Computed values

According to r2SCAN, Ag2BeGeS4 [I-4, tetragonal] (at a temperature of 300 K) has a lattice thermal conductivity (a) of 1.2 W/(m K), a lattice thermal conductivity (b) of 1.2 W/(m K) and a lattice thermal conductivity (c) of 0.94 W/(m K).

According to HSE06, Mn5Sn2Si [Cmmm, orthorhombic] has a calculated band gap of 0.00 eV.

At the r2SCAN level, Th3CmO8 [R-3m] shows an interband ε2 (0.5 eV) of 0.49, an interband ε2 (0.75 eV) of 0.24, an interband ε2 (1 eV) of 0.52, an interband ε2 (1.25 eV) of 0.76, an interband ε2 (1.5 eV) of 1.2 and an interband ε2 (2 eV) of 1.1.

According to r2SCAN, Pt6BBi2 [C2/m] has a field gradient Vzz (B) of -0.78 ×10²¹ V/m², a field gradient's asymmetry (B) of 0.05, a quadrupole coupling size (B) of 0.769 MHz, a highest NQR line (B) of 0.385 MHz, a field gradient Vzz (Bi) of 10.1 ×10²¹ V/m² and a field gradient's asymmetry (Bi) of 0.68.

According to r2SCAN+rVV10 with HSE06 band edges, a Cd self-interstitial in ordered Mg0.25Cd0.75S [P-43m, cubic] (under the most favorable growth conditions for the defect) (remark: further charges may be stable) has a formation energy with Fermi level at valence band top (charge +1) of 0.84 eV and a formation energy with Fermi level at valence band top (charge 0) of 3.11 eV.

According to vdW-DF2, ilmenite NiTiO3 [R-3, rhombohedral] has a formation energy of -2.41 eV per atom. In the lab, it shows a formation enthalpy of -1202 kJ/mol (298 K, Kubaschewski's thermochemical tables).

At the r2SCAN+U level, CoPtCrO6 [C2/c, monoclinic] shows a sizes of spin moments (with spin-orbit coupling, Co) of 2.93 μB, a sizes of spin moments (with spin-orbit coupling, Pt) of 0.24 μB, a sizes of spin moments (with spin-orbit coupling, Cr) of 1.83 μB, a sizes of spin moments (with spin-orbit coupling, O) of 0.28 μB and a net spin moment (with spin-orbit coupling) of 2.93 μB per formula unit.

At the r2SCAN level, the (211) surface of Dy5Zn3 [I4/mcm] shows a surface energy of 1.18 J/m².

According to r2SCAN, CsRbAu2Hg2 [P-3m1, trigonal] has a quadrupole coupling size (Rb) of 3.04 MHz and a highest NQR line (Rb) of 1.52 MHz.

At the PBEsol level, Li2HgGeS2Se2 [Fmm2, orthorhombic] shows a lowest optical phonon at the zone centre (negative if imaginary) of 38.52 cm⁻¹.

At the HSE06 level, CaGa2As2 [P63/mmc, hexagonal] shows a calculated band gap of 0.48 eV.

At the r2SCAN level, NaCaGdF6 [P3, trigonal] shows a net magnetic moment of 0.00 μB per atom.

According to HSE06, Cr2ReO6 [P42/mnm, tetragonal] has a sizes of the largest moments within atomic spheres (Cr) of 2.46 μB and a sizes of the largest moments within atomic spheres (Re) of 0.56 μB. Experimentally, it has an ordered moment of 1.63 μB (for Cr, 2 K, neutron powder diffraction) and an ordered moment of 0.26 μB (for Re, 2 K, neutron powder diffraction).

According to r2SCAN+SOC, conduction-band electrons in ordered In0.75Al0.25Sb [I-42m, tetragonal] (remark: The undoped crystal's own electrons and holes change the coefficient by 10 μV/K or more up to 10¹⁸ per cm³ at 900 K, and the second set's often at heavier doping and lower temperature too. Those values hang on the gap, and on giving electrons and holes the same relaxation time. r2SCAN usually makes a gap too narrow. HSE06 gives these bands a gap of 0.64 eV) has a highest power factor over relaxation time (with a coefficient of at least 100 microvolt per K, 300 K) of 0.67 ×10¹⁰ W/(m K² s).

At the r2SCAN level, Sr12Pd6Bi [Im-3] shows a magnetisation of 0.029 T and a spin polarisation at Fermi level of 14 %.

At the r2SCAN shifted to the HSE06 gap level, Ga2TiO5 [P21] shows an onset of direct absorption at 1 per μm of 5.05 eV, a calculated onset above band gap of 0.21 eV, an onset of direct absorption at 10 per μm of 5.32 eV, a direct absorption at 589 nm of 0.00 per μm and an efficiency of an ideal solar cell 0.5 μm thick by direct absorption of 0.0 %.